First-principles data

Within SevenNet-l3i5 (machine-learned potential), Ge4 Ni2 Ta1 Zr1 in P4mm, #99 is found to have a volume of 15.4 Å³ per atom.
Ag1 Ta2 in Fmmm, #69 was studied in r²SCAN, where its volume equals 17.7 Å³ per atom.
Within r2SCAN+rVV10, Zn5(CN2)4(OH)F in Imm2 is found to have a volume of 12.8 Å³ per atom.
K1 P3 in I4/mcm, #140 was studied in r²SCAN, where its volume equals 31.0 Å³ per atom.
C4 Hf1 Nb1 Ta2 in Pmm2, #25 was studied in LDA, where its volume equals 11.0 Å³ per atom.
Within r²SCAN, Dy1 Mn2 O6 in P$\bar{3}$1m, #162 is found to have a volume of 11.1 Å³ per atom.
Measurements on Se2 Ti1 (P-3m1) find a volume of 21.80 Å³/atom (diffraction). Within LAK, Se2 Ti1 in P2$_{1}$/c, #14 is found to have a volume of 22.0 Å³ per atom.
I1 Ni1 O6 Rb1 in P312, #149 was studied in revTPSS, where its volume equals 15.6 Å³ per atom.